Simulation summary

r2SCAN meta-GGA run on VCoNiRh(111) slab in Pmmm, No. 47, terminated by VCoNiRh over VCoNiRh finished: work function = 4.98 eV
r2SCAN meta-GGA run on Sr3BN3 in P4/mmm, No. 123 finished: shear modulus G = 21 GPa, E = 57 GPa
r2SCAN meta-GGA run on Sc6IrTe2 in P-62m, No. 189, neutral Ir vacancy, in the iridium-rich limit finished: formation energy E_f = 3.12 eV
HSE06 hybrid DFT run on Rb2ZnNiF6 in Fm-3m finished: max abs(m) in Ni atomic spheres = 1.77 μ_B
r2SCAN meta-GGA run on Y2MnNiAl4 in Amm2, No. 38 finished: electric field gradient V_zz at Mn = -1.19 ×10²¹ V/m², EFG asymmetry parameter η at the Mn site = 0.14, magnitude of C_Q(Mn) = 9.47 MHz, highest NQR transition frequency for Mn = 2.83 MHz, electric field gradient V_zz at Ni = 3.79 ×10²¹ V/m², EFG asymmetry parameter η at the Ni site = 0.16
r2SCAN meta-GGA run on CePd3In2 in Pnma finished: unscreened Drude ħω_p = 2.89 eV, lowest of the three principal unscreened plasma energies = 2.04 eV, position of the lowest plasmon resonance = 11.38 eV, plasmonic figure of merit −ε′/ε″ at 633 nm = 0.06, solar absorptance α_s (opaque) = 42 %, visible light transmission (VLT) through a 10 nm film = 30 %
r2SCAN meta-GGA run on WMoNi6 in Pmm2 finished: bulk modulus K = 264 GPa
r²SCAN+rVV10 run on Cu6Sn5 (001) on top of SrSiO3 (11-1) finished: smallest cross-interface atomic separation = 1.96 Å, dipole potential step across the interface = 0.769 eV
r²SCAN+rVV10 run on AgBr (110) on top of SnO2 (100) finished: work of separation = 0.753 J/m², smallest cross-interface atomic separation = 2.28 Å, dipole potential step across the interface = -0.292 eV
r2SCAN meta-GGA run on Ca3Ag2Al7 in R-3m finished: reflectivity at 450 nm = 59 %, reflectivity at 550 nm = 59 %, reflectivity at 633 nm = 61 %, reflectivity at 650 nm = 61 %
r²SCAN+U run on Ba6Co5O15 in P1, No. 1 finished: convex hull distance ΔE_hull = 0.0 meV atom⁻¹, crystal density = 6.16 g cm⁻³
r²SCAN and r²SCAN+rVV10 run on SrSnOTe in Pnma, No. 62 finished: ε(0) = 26.7
r²SCAN with HSE06 band edges run on CaBi6V4O20 in P-1, No. 2, N-for-O substitution, 2i, frac. coords. 0.06 0.81 0.42, growth conditions minimizing the defect's E_form finished: energy of defect formation with the Fermi level at the gap centre = 2.73 eV
band alignment in G0W0 (on r²SCAN's bands) run on Cd4BeTe5 in R3m, (11-20) surface finished: G0W0 ionization potential of the most stable surface = 6.13 eV, surface EA (G0W0) = 4.12 eV
r²SCAN+rVV10 run on Mo (110) bonded to Li-terminated LiAlO2 (101) (remark: this method failed a lab check: a work of adhesion's change between two substrates) finished: work of separation = 1.10 J/m², work of adhesion (capped at twice the metal surface energy) = 1.10 J/m², contact angle = 132 °
r2SCAN meta-GGA run on YTa7O19 in P-6c2, No. 188 finished: ν of the strongest IR band = 270 cm^-1, I_IR of the strongest band = 5178 km/mol, sum of infrared (IR) band intensities = 45705 km/mol, highest infrared-active longitudinal optical mode frequency = 991 cm^-1
r²SCAN+rVV10 shifted to the HSE06 gap run on CsKAgP in P21/m, No. 11 finished: absorption threshold for vertical transitions at α = 10 μm⁻¹ = 2.47 eV, ideal solar cell efficiency η (thickness L = 0.5 μm, direct absorption) = 22.9 %
r2SCAN meta-GGA run on Ag5Au12Al2 in Immm finished: imaginary dielectric function ε_2 (interband only) at 0.5 eV = 148, imaginary dielectric function ε_2 (interband only) at 0.75 eV = 64, imaginary dielectric function ε_2 (interband only) at 1 eV = 32, imaginary dielectric function ε_2 (interband only) at 1.25 eV = 16, imaginary dielectric function ε_2 (interband only) at 1.5 eV = 9.5, imaginary dielectric function ε_2 (interband only) at 2 eV = 4.2
the study of adsorption in HSE06 (starting from r²SCAN's structures) run on Nb6In3C4(0001) slab in P-6m2, No. 187 finished: ΔE_ads(CO) at the HSE06 level = 0.00 eV
rVV10 run on rutile IrO2 finished: lattice constant a = 4.556 Å, cell parameter along the c axis = 3.217 Å; vs measured: a = 4.505, c = 3.159 Å (powder)
r2SCAN meta-GGA run on Ni8Al in I4/mmm, No. 139 finished: theoretical energy band gap = 0.00 eV
r²SCAN+rVV10 run on a-Zr–Ta–Nb–Ti–O (17.2 at.% Zr, 9.7 at.% Ta, 2.2 at.% Nb, 2.2 at.% Ti and 68.7 at.% O) (remark: a learned potential made the glass) finished: harmonic phonon specific heat at 500 K = 0.466 J/g·K, harmonic phonon specific heat at 600 K = 0.482 J/g·K
r2SCAN meta-GGA run on Ca2MgPAs in Cmc21, (010) surface, 7.9 Å film finished: VBM depth below vacuum = 3.41 eV
HSE06+SOC run on Sr2MgBiP in Cmc21, No. 36, mobile electrons finished: maximum S²σ/τ at 300 K for abs(S) ≥ 100 μV/K = 3.5 ×10¹⁰ W/(m K² s), maximum S²σ/τ at 600 K for abs(S) ≥ 100 μV/K = 9.7 ×10¹⁰ W/(m K² s), maximum S²σ/τ at 900 K for abs(S) ≥ 100 μV/K = 23 ×10¹⁰ W/(m K² s)
r2SCAN meta-GGA run on WPdPt2 in P4/mmm finished: volume-normalised absorption cross-section of a small spherical particle in water over 400–700 nm = 10 μm²/μm³, volume-normalised absorption cross-section of a small spherical particle in water over 700–1350 nm = 3.5 μm²/μm³
PET-MAD-S 1.6 (machine-learned potential) run on Pd3Zn in Pm-3m, No. 221 finished: wavenumber of the lowest-lying optical phonon at the Brillouin zone centre (negative if imaginary) = 135.9 cm^-1
r2SCAN meta-GGA run on ordered Ba0.75Ca0.25Pt2 in R3m, No. 160 finished: resistivity–mean free path product along the worst axis = 18.8 ×10⁻¹⁶ Ω m²
r2SCAN meta-GGA run on BaMgPt in Pnma, No. 62 finished: position of the reflectivity dip = 460 nm, reflectivity at the dip wavelength = 34 %
r2SCAN meta-GGA run on CaCuPu2O8 in Cmmm finished: modulus of the Cu atomic spin moment with SO coupling = 0.69 μ_B, modulus of the Pu atomic spin moment with SO coupling = 1.74 μ_B, total m_s (with SOC) = 2.76 μB per formula unit
r²SCAN+U run on CoSn(SO4)2 in P-1, No. 2 finished: electron density-of-states effective mass = 33 m_0, effective conduction band density of states (300 K) = 4.8e+21 cm^-3, separation between the lowest conduction band and the next one of the same spin = 0.72 eV, effective hole mass = 3.3 m_0, hole DOS effective mass = 4.2 m_0, effective density of states in the valence band at 300 K = 2.2e+20 cm^-3
r²SCAN with HSE06 band edges run on K3B6O10Br in R3m, No. 160, Si-for-B substitution, Wyck. 9b, frac. coords. 0.25 0.75 0.34 finished: zero-phonon line energy E_ZPL for capture of a hole by the defect with charge -1 = 4.87 eV, Franck–Condon shift for hole capture at charge -1 = 2.04 eV, average phonon energy for hole capture in charge state -1 = 98 meV, Huang–Rhys factor S (lower bound, hole capture, q = -1) = 20.8, ΔE_b (classical, nonradiative hole capture, q = -1) = 0.98 eV, PL peak position for radiative hole capture by the -1 charge state = 2.83 eV
r2SCAN meta-GGA run on BaCa2LaNi in P4/mmm, No. 123 finished: nearest-neighbour La–Ni distance = 2.67 Å, nearest-neighbour Ca–Ni distance = 2.95 Å, nearest-neighbour Ba–Ca distance = 3.98 Å